At the PBEsol+U level, layered lithium cobalt oxide shows an electron effective mass of 1.57 m0.
According to DFT-PBEsol, AcNiSi3 (No. 107) has a ρ(300 K) for 8 nm × 8 nm wire of 21.6 μΩ·cm.
At the DFT (r2SCAN) level, TlGaO2 (Ima2) shows a m*_DOS,e of 1.38 m0, an effective electron mass mn* in the direction of lowest mass of 0.50 m0, a heaviest principal electron mass of 0.56 m0, a CB to CB+1 separation ΔE at the CBM k-point of 1.97 eV, a hole DOS mass of 3.06 m0 and a minimum eigenvalue of the hole effective-mass tensor of 1.00 m0.
According to DFT-PBEsol, zincblende zinc sulfide (No. 216) has a directional harmonic mean hole mass ⟨1/mh*⟩⁻¹ of 0.354 m0, a Hill-averaged shear modulus GH of 34.58 GPa, a polycrystalline Young's modulus (Hill) of 90.42 GPa, an elastic stiffness constant C11 of 106.5 GPa and an elastic stiffness constant C12 of 64.23 GPa. When ZnS (F-43m) is measured, the hole mass is 0.59 m_e (zincblende, 300 K), the shear modulus is 33 GPa (cubic, polycrystal, 293 K), the Young's modulus is 75 GPa (zincblende), the C11 is 107.9 GPa (cubic, single crystal, 298 K) and the C12 is 65.3 GPa (zincblende, 300 K).
At the DFT (r2SCAN) level, ZnO (F-43m) shows a volume per atom of 11.9 Å3/atom. In experiments on ZnO (P63mc), the volume is 11.80 Å³/atom (diffraction).
At the DFT (r2SCAN) level, KTaW2O9 (Cm) shows a ΔHf of -2.57 eV per atom.
According to HSE06@PBE, the (110) surface of ZnTe (F-43m) (6.6 Å film) has a calculated band-gap energy of 2.42 eV. Experiment gives bulk ZnTe (sphalerite, F-43m) a band gap of 2.2 eV.
According to DFT (r2SCAN), ScTi2CuB4 (No. 25) has a density of 4.88 g/cm³, a formation energy with respect to competing phases of 121 meV atom⁻¹, an atomisation energy per atom of 6.04 eV per atom and a DOS at EF of 0.43 per eV per atom.
At the DFT-PBE level, Ti2Co3AlSn (No. 160) shows a density of 6.89 g/cm³, a formation energy with respect to competing phases of -11 meV atom⁻¹ and an atomisation energy per atom of 5.13 eV per atom.
At the hybrid DFT (HSE06) level, SnClF (Pnma) shows a calculated minimum vertical gap between the valence and conduction bands of 4.14 eV.
According to r2SCAN+rVV10, SrTl2Al2 (No. 139) has a calculated band-gap energy of 0.00 eV.
According to DFT (r2SCAN), Ge3SeS2 (Pnma) (remark: without LO-TO splitting) has a highest Γ-point phonon frequency of 324 cm⁻¹.
According to crystal optics for second-harmonic generation (r2SCAN's bands, shifted to HSE06's gap), Li6TiSi2O9 (No. 36) (wavelength: 1064) has a walk-off angle along the optimal phase-matching direction at 1064 nm of 0.6 degrees, a birefringence Δn at 1064 nm of 0.028 and a shortest phase-matched second-harmonic wavelength of 419 nm.
According to DFT (LDA), TiSiO4 (titanium orthosilicate) (No. 216) has a lowest optical phonon frequency at Γ (imaginary shown as negative) of 15.12 cm⁻¹.
According to DFT-PBE, ZrCoP (Pnma) has a density of 7.18 g/cm³, an atomisation energy per atom of 6.08 eV per atom and a DOS at EF of 0.16 per eV per atom.
At the hybrid DFT (HSE06) level, KAgZnTe2 (No. 67) shows a calculated minimum vertical gap between the valence and conduction bands of 2.27 eV.
At the DFT (r2SCAN) level, NaH2BS3O12 (No. 5) shows an ε_elec from r2SCAN of 2.01.
At the DFT-PBEsol level, MgGa2GeN4 (I-4) shows a volume per atom of 11.5 Å3/atom.
At the DFT (r2SCAN) level, ZnCrO4 (Cmcm) shows a density of 4.21 g/cm³, a formation energy with respect to competing phases of -51 meV atom⁻¹ and an atomisation energy per atom of 4.49 eV per atom.
According to DFT (LDA), Al3NP2 (No. 156) has a lowest optical phonon frequency at Γ (imaginary shown as negative) of 88.16 cm⁻¹.
According to DFT-PBE, cubic barium fluoride (No. 225) (at 10 GPa) (remark: doubtful) has a directional harmonic mean hole mass ⟨1/mh*⟩⁻¹ of 3.364 m0.
According to DFT-PBEsol, W2Al3 (No. 139) has a bulk resistivity × MFP, basal plane of 11.32 10⁻¹⁶ Ω m², a bulk resistivity × MFP, c direction of 14.25 10⁻¹⁶ Ω m² and a ν_VRH of 0.323.
At the DFT (r2SCAN) level, YbPtSn (No. 189) shows a density of 12.52 g/cm³, a formation energy with respect to competing phases of 15 meV atom⁻¹, an atomisation energy per atom of 4.71 eV per atom and a DOS at EF of 1.10 per eV per atom.
At the HSE06@PBE level, a (001)-oriented surface of cotunnite-type strontium hydride (No. 62) (7.2 Å film) shows a calculated minimum direct band gap of 4.052 eV.
According to MACE-MPA-0 (machine-learned potential), ScTaO4 (scandium tantalate) (No. 119) has a volume per atom of 13.5 Å3/atom.
At the DFT (r2SCAN) level, Zr3Co (No. 63) (no spin) shows a density of 6.97 g/cm³, an atomisation energy per atom of 5.58 eV per atom and a DOS at EF of 1.27 per eV per atom. In experiments on Zr3Co (PuBr3 (BRe3) type, Cmcm), the density is 7.07 g/cm³.
At the DFT-PBE level, HgPtAs (No. 129) (at 1.5 GPa) (remark: doubtful) shows a DOS near EF (about ±0.2 eV) of 0.461 states/eV per atom.
At the r2SCAN+rVV10 level, Zr2P3S (No. 129) shows a magnetic moment per atom of 0.00 μ_B/atom.
According to hybrid DFT (HSE06), Ca3PbO (No. 221) (on the lattice of Ba3PbO) has a calculated band-gap energy of 0.00 eV.
At the DFT-PBEsol level, NbRhCoAl (No. 99) shows a ΔHf of -0.57 eV per atom.
According to PBE+D3(BJ), a sheet of Zn2PBr (R3m) (1 layer) has a cleavage energy Ecl of 0.30 J/m2.
At the DFT (r2SCAN) level, K2LiCuF6 (No. 225) shows a calculated minimum vertical gap between the valence and conduction bands of 2.03 eV.